In experiments on Zr (Im-3m), the volume is 23.72 Å³/atom (diffraction). Within DFT-PBEsol, fcc zirconium is found to have a volume of 22.2 Å³/atom.
In experiments on AgAl (R-3m), the volume is 17.18 Å³/atom (diffraction). AgAl (#194) was studied in DFT (LDA), where its volume equals 15.8 Å³/atom.
In the lab, TaN (P63/mmc) shows a volume of 9.89 Å³/atom (diffraction). Within PET-OMat-S (machine-learned potential), tantalum mononitride (TaN) (#194) is found to have a volume of 10.7 Å³/atom.
Within vdW-DF-cx, TiSb2S5 (#12) is found to have a volume of 23.8 Å³/atom.
scandium trialuminide (ScAl3) (#139) was studied in DFT-r2SCAN, where its volume equals 17.3 Å³/atom.
LaNi2Sb2 (#129) was studied in DFT-PBEsol, where its volume equals 19.7 Å³/atom.
When SmRh (Pm-3m) is measured, the volume is 20.78 Å³/atom (diffraction). Within DFT-PBE, SmRh (#62) is found to have a volume of 22.4 Å³/atom.
δ-Al3Ni2 was studied in PW91, where its volume equals 13.9 Å³/atom.
InGaAlN3 (#156) (biaxial ε∥ = -1.6%, (0001) plane) was studied in DFT-PBE, where its volume equals 12.6 Å³/atom.
Experiment gives unstrained Li3Sb (Fm-3m) a volume of 17.64 Å³/atom (diffraction). trilithium antimonide (Li3Sb) (#225) (ε_[111] = +1%, uniaxial) was studied in DFT-PBEsol, where its volume equals 17.4 Å³/atom.
When Ba3SiO5 (I4/mcm) is measured, the volume is 16.62 Å³/atom (diffraction). Within DFT-PBEsol, tribarium silicate (Ba3SiO5) (#140) is found to have a volume of 16.2 Å³/atom.
Within DFT-PBE, CuZnAl (#189) is found to have a volume of 14.2 Å³/atom.
Within GFN1-xTB (tight binding), AlGaP2 (#160) is found to have a volume of 21.9 Å³/atom.
Rb2SrHfO4 (#13) was studied in DFT-r2SCAN, where its volume equals 17.1 Å³/atom.
Ba3Hf2O7 (#139) was studied in DFT-r2SCAN, where its volume equals 15.8 Å³/atom.
Ra2ZnN2 (I4/mmm) was studied in r2SCAN+rVV10, where its volume equals 24.0 Å³/atom.
Within rev-vdW-DF2, MgSbI2 (#164) is found to have a volume of 35.0 Å³/atom.
CaSiAs2 (#122) was studied in r2SCANh, where its volume equals 24.1 Å³/atom.
Measurements on Pb(SCN)2 (C2/c) find a volume of 18.62 Å³/atom (diffraction). Within DFT-r2SCAN, lead dithiocyanate (Pb(SCN)2) (#15) is found to have a volume of 19.0 Å³/atom.
In experiments on Sr (Fm-3m), the volume is 56.32 Å³/atom (diffraction). hcp strontium was studied in DFT-PBEsol, where its volume equals 52.4 Å³/atom.
Within DFT-r2SCAN, TaOs2Be (#225) is found to have a volume of 13.9 Å³/atom.
InW3 (#225) was studied in DFT-r2SCAN, where its volume equals 16.9 Å³/atom.
Within PET-MAD-S 1.6 (machine-learned potential), Ga2AlP3 (#156) is found to have a volume of 20.3 Å³/atom.
Within DFT-r2SCAN, Zr3As2S (R-3m) is found to have a volume of 19.6 Å³/atom.